| Formula | Symmetry | System | Method | Result | experimental value |
|---|---|---|---|---|---|
| Na2YSbS4 | P2/m | - | r2SCAN | mass per unit volume 3.50 g cm⁻³; energy relative to competing phases 28 meV atom⁻¹ | - |
| CaMnO$_{2}$ | P2$_{1}$/m, no. 11 | - | r2SCAN+U | mass per unit volume 4.29 g cm⁻³; energy relative to competing phases 21 meV atom⁻¹ | - |
| Li$_{5}$AgBi$_{2}$ | I-42d, no. 122 | - | PBE | mass per unit volume 6.00 g cm⁻³; energy relative to competing phases 2 meV atom⁻¹; energy of cohesion 2.41 eV atom⁻¹; density of states at the Fermi energy 0.002 per eV per atom | - |
| RbSnF$_{3}$ | P2$_{1}$/m, no. 11 | - | r2SCAN | mass per unit volume 3.99 g cm⁻³; energy relative to competing phases 2 meV atom⁻¹; energy of cohesion 4.03 eV atom⁻¹ | - |
| TbPt3Be2 | P6/mmm | - | PBE | mass per unit volume 13.91 g cm⁻³; energy relative to competing phases -71 meV atom⁻¹; density of states at the Fermi energy 0.25 per eV per atom | - |
| manganese carbodiimide | P6$_{3}$/mmc, no. 194 | - | r2SCAN | mass per unit volume 3.47 g cm⁻³; energy relative to competing phases -9 meV atom⁻¹; energy of cohesion 5.41 eV atom⁻¹ | - |
| scandium monotelluride | Fm-3m, no. 225 | - | r2SCAN+rVV10 | mass per unit volume 5.70 g cm⁻³; energy of cohesion 4.65 eV atom⁻¹; density of states at the Fermi energy 0.726 per eV per atom | ScTe (hexagonal, P63/mmc): density 5.65 g/cm³ (298 K) |
| LiScZrO4 | P2/c | - | r2SCAN | mass per unit volume 4.01 g cm⁻³; energy relative to competing phases 23 meV atom⁻¹; energy of cohesion 6.67 eV atom⁻¹ | - |
| TaI4Br | P-1 | - | r2SCAN+rVV10 | mass per unit volume 5.63 g cm⁻³; energy of cohesion 3.23 eV atom⁻¹ | - |
| LiSc$_{3}$C$_{4}$ | Immm, no. 71 | - | r2SCAN | mass per unit volume 3.38 g cm⁻³; energy relative to competing phases 13 meV atom⁻¹; energy of cohesion 5.99 eV atom⁻¹; density of states at the Fermi energy 0.44 per eV per atom | - |
| Li$_{2}$GeBr$_{4}$ | P4/mmm, no. 123 | - | r2SCAN+rVV10 | mass per unit volume 4.03 g cm⁻³; energy relative to competing phases 79 meV atom⁻¹; energy of cohesion 3.04 eV atom⁻¹ | - |
| ditungsten boride | Pnma, no. 62 | - | PBE | mass per unit volume 16.61 g cm⁻³; energy relative to competing phases 83 meV atom⁻¹; energy of cohesion 7.86 eV atom⁻¹; density of states at the Fermi energy 0.49 per eV per atom | W2B (I4/mcm): density 17.09 g/cm³ |
| MgZn8P6 | C2/m | no spin | r2SCAN | mass per unit volume 4.67 g cm⁻³; energy of cohesion 2.51 eV atom⁻¹ | - |
| Gd3BSb | Pm-3m | - | r2SCAN | mass per unit volume 7.81 g cm⁻³; energy of cohesion 4.74 eV atom⁻¹; density of states at the Fermi energy 0.40 per eV per atom | - |
| EuRhAs | I4$_{1}$md, no. 109 | - | r2SCAN | mass per unit volume 8.48 g cm⁻³; energy of cohesion 4.55 eV atom⁻¹; density of states at the Fermi energy 1.00 per eV per atom | - |
| NbAu$_{2}$ | Immm, no. 71 | - | r2SCAN | mass per unit volume 15.62 g cm⁻³; energy of cohesion 4.55 eV atom⁻¹; density of states at the Fermi energy 0.403 per eV per atom | - |
| Na$_{2}$Al$_{2}$O(BO$_{3}$)$_{2}$ | P-31c, no. 163 | - | r2SCAN | mass per unit volume 2.53 g cm⁻³; energy relative to competing phases 11 meV atom⁻¹; energy of cohesion 5.97 eV atom⁻¹ | density 2.532 g/cm³ (trigonal, powder, calculated from X-ray cell, X-ray Rietveld refinement) |
| OsGa2Sn | P42/mnm | - | PBEsol | mass per unit volume 9.90 g cm⁻³; density of states at the Fermi energy 0.20 per eV per atom | - |
| TlLu$_{2}$CuS$_{4}$ | Cmcm, no. 63 | - | r2SCAN+rVV10 | mass per unit volume 7.18 g cm⁻³; energy relative to competing phases -4 meV atom⁻¹; energy of cohesion 5.13 eV atom⁻¹ | - |
| CrRh$_{2}$Zn | Fm-3m, no. 225 | - | PBE | mass per unit volume 9.83 g cm⁻³; energy relative to competing phases 6 meV atom⁻¹; energy of cohesion 4.40 eV atom⁻¹; density of states at the Fermi energy 0.42 per eV per atom | - |
| CuFeCl$_{4}$ | I-4, no. 82 | - | r2SCAN | mass per unit volume 2.87 g cm⁻³; energy of cohesion 3.28 eV atom⁻¹ | - |
| YPb$_{3}$ | Pm-3m, no. 221 | - | PBEsol | mass per unit volume 10.62 g cm⁻³; avg. NN distance r$_{NN}$ 3.399 Å; unit-cell parameter a 4.807 Å; average nearest-neighbor distance at the 12-coordinate Pb site 3.399 Å | a = 4.813 Å (experimental value quoted from Havinga et al. 1970) |
| EuF2 | Fm-3m | - | PBE | mass per unit volume 6.21 g cm⁻³; energy of cohesion 5.18 eV atom⁻¹; density of states at the Fermi energy 0.15 per eV per atom | density 6.5 g/cm³ (cubic) |
| IrSBr | F-43m, no. 216 | - | PBE | mass per unit volume 6.94 g cm⁻³; energy relative to competing phases 37 meV atom⁻¹; energy of cohesion 4.23 eV atom⁻¹ | - |
| CsCr$_{5}$Se$_{8}$ | C2/m, no. 12 | - | r2SCAN | mass per unit volume 5.42 g cm⁻³; energy relative to competing phases -15 meV atom⁻¹; energy of cohesion 3.71 eV atom⁻¹ | - |
| V$_{6}$PdSi | Pm-3, no. 200 | - | r2SCAN | mass per unit volume 6.89 g cm⁻³; energy of cohesion 4.90 eV atom⁻¹; density of states at the Fermi energy 1.22 per eV per atom | - |
| NaRuO3 | Pnna | - | r2SCAN | mass per unit volume 4.89 g cm⁻³; energy of cohesion 4.58 eV atom⁻¹ | - |
| Cs2CuHCl6 | P4_2/mnm | - | r2SCAN+rVV10 | mass per unit volume 3.40 g cm⁻³; energy relative to competing phases 11 meV atom⁻¹; energy of cohesion 2.97 eV atom⁻¹ | - |
| Na3N | R-3m | - | r2SCAN | mass per unit volume 1.16 g cm⁻³; energy relative to competing phases 28 meV atom⁻¹; energy of cohesion 2.03 eV atom⁻¹; density of states at the Fermi energy 0.31 per eV per atom | - |
| lithium tetramolybdate | C2, no. 5 | - | PBE | mass per unit volume 1.61 g cm⁻³; energy of cohesion 5.63 eV atom⁻¹ | - |
| CeFeSi | P4/nmm, no. 129 | - | r2SCAN | mass per unit volume 6.58 g cm⁻³; energy relative to competing phases 22 meV atom⁻¹; energy of cohesion 4.91 eV atom⁻¹; density of states at the Fermi energy 0.92 per eV per atom | - |
| NaScS$_{2}$ | R-3m, no. 166 | - | r2SCAN | mass per unit volume 2.73 g cm⁻³; energy relative to competing phases -168 meV atom⁻¹; energy of cohesion 4.77 eV atom⁻¹ | - |